compound  symmetry  functional  calculated band gap [eV]  measured
Cd5S4Te  I-4m2  HSE  1.32  CdS0.8Te0.2 (alloy): optical gap = 2.0 eV (film, direct allowed transition, Tauc plot)
BaCaSi  P63mc  HSE  0.59  -
Tl3CaPu2Te6  C2/m  HSE  0.00  -
orthorhombic KMg(NH)(NH2)  #62  HSE  3.11  -
Hg2GeTe4  I-4  HSE  0.83  band gap = 0.4 eV (polycrystal, Goldsmid-Sharp estimate from the measured Seebeck maximum)
monoclinic LiCuRu2O6  #8  HSE  0.00  -
monoclinic ordered W0.75Mo0.25STe  #8  optB88-vdW  0.89  -
orthorhombic Ta4W4CuRu  #65  GGA-PBEsol  0.00  -